Computed values

Q: What does r2SCAN give for CsCl-type ThTe?
A: The formation enthalpy is -1.24 eV atom⁻¹.

Task: estimate the r2SCAN result for orthorhombic HfNiIr (space group No. 62).
Answer: total magnetic moment per atom 0.00 μB per atom

Task: estimate the PET-OMAD-S (machine-learned potential) result for cubic In4P3Bi (space group No. 215).
Answer: longitudinal sound speed in the polycrystalline material 3.885 km s⁻¹, v_t (polycrystal) 2.034 km s⁻¹ and Debye characteristic temperature from elastic data 222.7 K

Task: estimate the r2SCAN result for cubic Sr2RuH6 (space group No. 225).
Answer: first-step weight loss due to H2 release 2.14 %

Q: What does r2SCAN give for tetragonal LiCaN (space group No. 131)?
A: The calculated density is 2.21 g cm⁻³, the formation energy ΔE_cp relative to the most competing phases is 14 meV per atom and the E_coh is 3.58 eV atom⁻¹.

Task: estimate the r²SCAN+rVV10 result for orthorhombic In3AsSe2I2 (space group No. 44).
Answer: mean atomic volume 33.3 Å³ per atom

Q: What does HSE06 give for triclinic KAlSi2S6 (space group No. 1)?
A: The computed E_gap is 4.32 eV.

Q: What does r²SCAN+rVV10 give for rhombohedral HBO2 (space group No. 146)?
A: The formation enthalpy is -2.02 eV atom⁻¹.
When HBO2 (phase not stated) is measured, the formation enthalpy is -794.25 kJ/mol (298.15 K).

Q: What does r²SCAN with independent particles and HSE06's gap, where absorption reaches 1 per μm give for monoclinic AgBiTi2O6 (space group No. 8) (gap: HSE06, wavelength: 1550, thickness: 500) (remark: by direct transitions alone, 0.19 eV above the indirect gap)?
A: The photon energy at which the absorption coefficient reaches 1 μm⁻¹ is 3.55 eV.

Q: What does G0W0 from r²SCAN (with r²SCAN's spin-orbit coupling added) give for Ca2SbI (space group R-3m)?
A: The computed E_g^dir (G0W0+SOC) is 2.37 eV and the computed offset of the smallest direct gap above the band gap in G0W0 with SOC is 0.19 eV.

Q: What does PBEsol give for SiC: 4H-SiC with 1 B, 2 C and 1 O added, and 1 Si removed, in charge state −1, structure 46358a?
A: The energy referenced to the starting point is -0.60 eV.

Q: What does WC give for cubic ScN (+1.5% biaxial strain in the (001) plane)?
A: The lowest zone-centre optic mode frequency (negative when imaginary) is 258.7 1/cm.

Q: What does r²SCAN+rVV10 give for orthorhombic CuTeSe (space group No. 31)?
A: The total magnetic moment per atom is 0.00 μB per atom.

Q: What does PBEsol+D3 give for rutile SnO2 (-3% biaxial strain in the (001) plane)?
A: The mean atomic volume is 12.0 Å³ per atom.
Experimentally, unstrained SnO2 (P42/mnm) has a volume of 11.92 Å³/atom (diffraction).

Task: estimate the r2SCAN result for TiNbSi (space group I4/mmm).
Answer: calculated density 5.92 g cm⁻³, formation energy ΔE_cp relative to the most competing phases 66 meV per atom, E_coh 5.92 eV atom⁻¹ and Fermi-level density of states 0.59 per eV per atom

Q: What does r2SCAN give for monoclinic Ca3H(BH4)2As (space group No. 5) (no spin)?
A: The calculated density is 1.94 g cm⁻³ and the E_coh is 3.42 eV atom⁻¹.

Task: estimate the r2SCAN result for Mn2BiAs (space group P-6m2).
Answer: calculated density 7.76 g cm⁻³, E_coh 3.10 eV atom⁻¹ and Fermi-level density of states 0.37 per eV per atom

Q: What does r2SCAN give for hexagonal YbCuGe (space group No. 194)?
A: The shear modulus μ is 40 GPa and the elastic modulus is 101 GPa.

Task: estimate the r2SCAN result for orthorhombic Ti3Nb (space group No. 63).
Answer: formation enthalpy 0.06 eV atom⁻¹

Task: estimate the PBE result for CaCd (space group Pm-3m) (on the lattice of SrCd).
Answer: computed E_gap 0.00 eV

Task: estimate the rVV10 result for orthorhombic SnGeS2 (space group No. 26) (on the lattice of SnGeSe2).
Answer: Hill-averaged shear modulus G_H 10.48 GPa, VRH-averaged elastic modulus E 24.77 GPa and VRH Poisson's ratio 0.181

Task: estimate the r²SCAN+rVV10 result for orthorhombic Zn2CoSe3·8H2O (space group No. 31).
Answer: calculated density 2.68 g cm⁻³, formation energy ΔE_cp relative to the most competing phases 25 meV per atom and E_coh 3.51 eV atom⁻¹

Task: estimate the revPBE result for Al (space group Fm-3m) (-1% uniaxial strain along [110]).
Answer: near-Fermi-level density of states (DOS, window half-width ≈ 0.2 eV) 0.381 states/eV per atom, average v_F 14.93 10⁵ m/s, ħω_p (directional average) 12.42 eV, direction-averaged resistivity scaling figure of merit (ρ_0λ) 5.059 10⁻¹⁶ Ω m², E_strained − E_unstrained 0.895 meV per atom and stress along the uniaxial loading direction (positive for tension) -1.419 GPa
Experiment gives unstrained Al (Fm-3m) a plasma energy of 14.8 eV and a product of resistivity and mean free path of 7.6 10⁻¹⁶ Ω m² (single crystal, by Fuchs' model, residual resistivity against thickness).

Q: What does PBEsol give for cubic Sc4SN3 (space group No. 221)?
A: The longitudinal sound speed in the polycrystalline material is 9.148 km s⁻¹, the v_t (polycrystal) is 5.580 km s⁻¹ and the Debye characteristic temperature from elastic data is 786.9 K.